DFT results

According to r2SCAN, rhenium phosphide (Re2P) in Pnma has a polycrystalline shear modulus G of 197 GPa, an isotropic Young's modulus of 490 GPa, a C11 of 677 GPa, a C13 of 204 GPa, a C33 of 528 GPa and a C44 of 222 GPa. At the BLYP level, δ′-Al3Li in Pm-3m shows a polycrystalline shear modulus G of 32.4 GPa, an isotropic Young's modulus of 80.2 GPa, an isotropic Poisson ratio ν of 0.239, a C11 of 112 GPa, a C12 of 20.8 GPa and a C13 of 20.8 GPa. According to PBE, zinc tungstate in P2/c has a polycrystalline shear modulus G of 40.0 GPa, an isotropic Young's modulus of 109 GPa, an isotropic Poisson ratio ν of 0.360, a C11 of 208 GPa, a C12 of 82.1 GPa and a C13 of 108 GPa. At the r2SCAN0 level, hcp thulium in P63/mmc (remark: perhaps far from converged in the k-mesh) shows a polycrystalline shear modulus G of 40.7 GPa, an isotropic Young's modulus of 95.7 GPa, an isotropic Poisson ratio ν of 0.176, a C11 of 105 GPa, a C12 of 33.2 GPa and a C13 of 11.8 GPa. Measurements on it find a shear modulus of 30.4 GPa (hcp, 300 K), a Young's modulus of 74 GPa (hcp, 300 K), a Poisson's ratio of 0.213 (polycrystal, 295 K), a C11 of 92.5 GPa (ultrasonic velocities at room temperature) and a C12 of 33.5 GPa (ultrasonic velocities at room temperature). According to SCAN, CsCl-type thallium bromide in Pm-3m has a polycrystalline shear modulus G of 10.6 GPa, an isotropic Young's modulus of 28.1 GPa, an isotropic Poisson ratio ν of 0.322, a C11 of 45.5 GPa, a C12 of 16.7 GPa and a C13 of 16.7 GPa. When it is measured, the shear modulus is 8.96 GPa (CsCl type, single crystal, 298 K, Hill average of single-crystal constants, ultrasonic pulse), the Young's modulus is 23 GPa, the Poisson's ratio is 0.33, the C11 is 37.6 GPa (cubic, single crystal, 298 K) and the C12 is 14.58 GPa (cubic, single crystal, 298 K). At the revTPSS level, beryl (Be3Al2Si6O18) shows a polycrystalline shear modulus G of 73.4 GPa, an isotropic Young's modulus of 193 GPa, an isotropic Poisson ratio ν of 0.316, a C11 of 292 GPa, a C12 of 125 GPa and a C13 of 118 GPa. Measurements on it find a shear modulus of 79.2 GPa (beryl, 298 K, Voigt-Reuss-Hill average), a Poisson's ratio of 0.309 (beryl, single crystal, 298 K, sample of density 2.698 g/cm3, Hill average from single-crystal elastic constants, ultrasonic pulse), a C11 of 308.5 GPa (hexagonal, single crystal, 298 K), a C12 of 123.8 GPa (beryl, single crystal, 298 K) and a C13 of 118.5 GPa (hexagonal, single crystal, 298 K). According to optB88-vdW, Ni2SiO4 in Fd-3m has a polycrystalline shear modulus G of 90.7 GPa, an isotropic Young's modulus of 238 GPa, an isotropic Poisson ratio ν of 0.309, a C11 of 337 GPa, a C12 of 142 GPa and a C13 of 142 GPa. In the lab, Ni2SiO4 (Fd-3m) shows a shear modulus of 106 GPa (spinel, single crystal, 298 K), a C11 of 366 GPa (spinel, single crystal, 298 K) and a C12 of 155 GPa (single crystal, 293 K, Brillouin spectroscopy). In the lab, Ni2SiO4 (olivine, Pnma) shows a Poisson's ratio of 0.29 (single crystal, 298 K, Hill average of single-crystal constants, Brillouin scattering). According to SCAN, L12 ScAl3 in Pm-3m has a polycrystalline shear modulus G of 74.5 GPa, an isotropic Young's modulus of 176 GPa, an isotropic Poisson ratio ν of 0.184, a C11 of 195 GPa, a C12 of 42.2 GPa and a C13 of 42.2 GPa. In the lab, ScAl3 (Pm-3m) shows a shear modulus of 68 GPa (L1_2, 298 K), a Young's modulus of 164.2 GPa (polycrystal, ultrasonic pulse echo) and a Poisson's ratio of 0.201. At the r2SCAN level, thorianite (thorium dioxide) shows a polycrystalline shear modulus G of 93.9 GPa, an isotropic Young's modulus of 244 GPa, an isotropic Poisson ratio ν of 0.297, a C11 of 372 GPa, a C12 of 114 GPa and a C13 of 114 GPa. Experiment gives it a shear modulus of 94.2 GPa (thorianite, fluorite type), a Young's modulus of 241 GPa (ceramic, typical value), a Poisson's ratio of 0.275 (ceramic, density 9.722 g/cm3), a C11 of 367 GPa (fluorite, single crystal, 300 K, ultrasonic pulse-echo) and a C12 of 106 GPa (fluorite, single crystal).